DFT results

compound; space group; system; method; result; lab value
Rb3Sb2Br9; P-3m1; on the r2SCAN+rVV10 structure; G0W0 from r²SCAN; computed direct band gap 3.13 eV; optical gap = 2.48 eV (at an unstated temperature)
Ca3MgTe4; Cmmm; -; DFT-HSE06; "computed direct band gap 2.40 eV; computed SOC-corrected band gap 1.93 eV; computed smallest same-k valence-to-conduction gap with SOC 2.10 eV"; -